First-principles data

## FeHf2PdSb2 (#122)
r²SCAN results
strongest infrared line: 254 cm-1
strongest infrared line's intensity: 1248 km/mol
total infrared intensity: 3051 km/mol
highest polar longitudinal frequency: 291 cm-1

## BeMg2Te5Zn2 (#119)
PET-MAD-S 1.6 (machine-learned potential) results
shear modulus (Hill average): 21.15 GPa
Young's modulus (Hill average): 54.52 GPa
elastic constant C11: 77.77 GPa
elastic constant C12: 16.86 GPa
elastic constant C13: 33.13 GPa
elastic constant C33: 65.32 GPa

## Se3TeZn4 (#215), substitutional nitrogen on the selenium site (N_{Se}), in the growth that favours it most
r2SCAN+rVV10 with HSE06 band edges results
formation energy with Fermi level at valence band top (charge +1): 3.31 eV
formation energy with Fermi level at valence band top (charge 0): 2.53 eV
formation energy with Fermi level at valence band top (charge -1): 2.63 eV

## Ti6Pd5Sb (Cmmm)
r²SCAN results
formation energy: -0.53 eV per atom

## half-Heusler BiLuNi, free holes
HSE06 with spin–orbit coupling results
Seebeck coefficient at 900 K (doping 1e+18 per cm³): -25 μV/K
Seebeck coefficient at 900 K (doping 1e+19 per cm³): -9 μV/K
Seebeck coefficient at 900 K (doping 1e+20 per cm³): 91 μV/K

## cubic Ge(100) with a tetragonal Sr2TiO4(001) overlayer
r2SCAN+rVV10 with HSE06 band edges results
valence offset (film less substrate): -3.64 eV
conduction offset (film less substrate): -0.778 eV

## CoRuScZr (#216)
HSE06 results
Poisson's ratio (Hill average): 0.263
longitudinal speed of sound in a polycrystal: 6.136 km/s
transverse speed of sound in a polycrystal: 3.480 km/s
elastic Debye temperature: 456.2 K

## cubic Laves phase Cr2Ti, substitutional gallium on the titanium site (Ga_{Ti}), 1 in 8
PBEsol results
density of states within about 0.4 eV of the Fermi level: 0.761 states/eV per atom

## Al3LaNi (#107)
r²SCAN results
formation energy: -0.57 eV per atom

## HfO2-SrO-ZrO2 glass (molar ratio 51:30:19)
r2SCAN+rVV10 results
remark: a learned potential made the glass; this method failed its lab check; its conductivities tend to be low
Allen-Feldman thermal conductivity at 300 K: 0.716 W/(m K)
thermal diffusivity at 300 K: 0.315 mm²/s

## B2MgO6Sr2 (#12)
r2SCAN+rVV10 results
volume: 11.2 Å³ per atom
measured: volume = 11.35 Å³/atom (113 K, diffraction)

## AgCa2O6Os (#146), 189Os Mössbauer spectrum
r²SCAN results
isomer shift against a source of ¹⁸⁹Ir (Os): -1.58 mm/s

## Ba3O9W2 (#167), substitutional carbon on the oxygen site (C_{O}), site 36f at -0.0 0.16 0.09
r2SCAN with HSE06 band edges results
remark: further charges may be stable
unpaired electrons (charge +4): 0.00
unpaired electrons (charge +3): 1
unpaired electrons (charge +2): 0.00
unpaired electrons (charge -1): 1
unpaired electrons (charge -2): 0.00

## SeTeZr (#11), at 4 GPa
r2SCAN+D3(BJ) results
density of states within about 0.2 eV of the Fermi level: 0.177 states/eV per atom

## AgGe2P4Si (#42)
r²SCAN results
absorption of a small sphere in water (400 to 700 nm): 8.3 μm²/μm³
absorption of a small sphere in water (700 to 1350 nm): 5.0 μm²/μm³

## YNi6Ga6 (Immm)
r²SCAN results
states at the Fermi level per eV per atom of its element (Y 4d): 0.54
states at the Fermi level per eV per atom of its element (Ni 3d): 0.69
states at the Fermi level per eV per atom of its element (Ga 4s): 0.039
states at the Fermi level per eV per atom of its element (Ga 4p): 0.36

## a-HfO2 with a crystalline W3Mo overlayer, interfacial oxygen 2 nm⁻²
r2SCAN with HSE06 band edges results
remark: a learned potential made the glass; doubtful
hole barrier: 3.961 eV

## HfTaV4 (F-43m)
r²SCAN results
states at Fermi level with spin-orbit coupling: 1.59 per eV per atom
cohesive energy with spin-orbit coupling: 5.37 eV/atom

## Ca2O8Ti3 (#12), substitutional erbium on the calcium site (Er_{Ca}), in the growth that favours it most
r2SCAN with HSE06 band edges results
remark: further charges may be stable
formation energy with Fermi level in mid gap: -1.76 eV

## ScNi2B2C (scandium nickel borocarbide) (#139), (100) surface, 8.4 Å film
r²SCAN results
surface energy: 2.56 J/m²

## beta′-molybdic anhydride
HSE06 results
calculated least direct gap: 2.83 eV
calculated band gap with spin-orbit coupling: 2.82 eV
measured: MoO3 (orthorhombic alpha-MoO3, Pnma): smallest direct gap = 3.2 eV (nanostructure, diffuse reflectance spectroscopy); MoO3 (α): band gap = 3.0 eV (approximate, reported values vary from 2.7 to 3.2 eV)

## Mg2O6SnV (#1)
r2SCAN+U results
switching barrier upper bound: 99.4 meV/atom

## NNaO (#12)
r2SCAN+rVV10 results
formation energy: -0.85 eV per atom

## C16H30N2NiO10 (P-1)
r2SCAN+rVV10 results
magnetisation: 0.049 T

## Al3CrZr2 (#194)
r²SCAN results
states at the Fermi level per eV per atom of its element (Zr 4d): 0.80
states at the Fermi level per eV per atom of its element (Cr 3d): 0.75
states at the Fermi level per eV per atom of its element (Al 3p): 0.17

## tetragonal In(101) on a cubic ZnAl2O4(100) substrate, coincidence cell 4
r2SCAN+rVV10 results
shortest distance across: 2.14 Å
interface dipole: -1.60 eV

## AsNdS (#62)
r²SCAN results
absorption of a small sphere in water (400 to 700 nm): 12 μm²/μm³
absorption of a small sphere in water (700 to 1350 nm): 3.7 μm²/μm³

## Cl3I4Nb3Se (#156)
r2SCAN+rVV10 results
electron density of states mass: 6.1 m_e
effective density of conduction states at 300 K: 3.8e+20 per cm³
distance to the next conduction band: 0.68 eV
hole mass: 8.0 m_e
hole density of states mass: 16 m_e
effective density of valence states at 300 K: 1.6e+21 per cm³

## Al2Zn (#164)
r²SCAN results
mean Bader basin volume (Zn): 16.5 Å³
mean Bader basin volume (Al): 15.0 Å³

## Al4NaO27Re4W3 (#7)
r²SCAN results
shear modulus: 90 GPa
Young's modulus: 223 GPa

## PdPt4Sb2 (P4/mmm)
r²SCAN results
states at the Fermi level: 0.46 per eV per atom

## Ca4N8ScTa3 (#166)
r²SCAN results
calculated band gap: 0.00 eV